Computed values

At the HSE06 level, Cs₂AlF₅ (P4/mmm) shows a volume of 21.2 Å³ per atom. Experiment gives Cs2AlF5 (Pmn21) a volume of 19.29 Å³/atom (295 K, diffraction).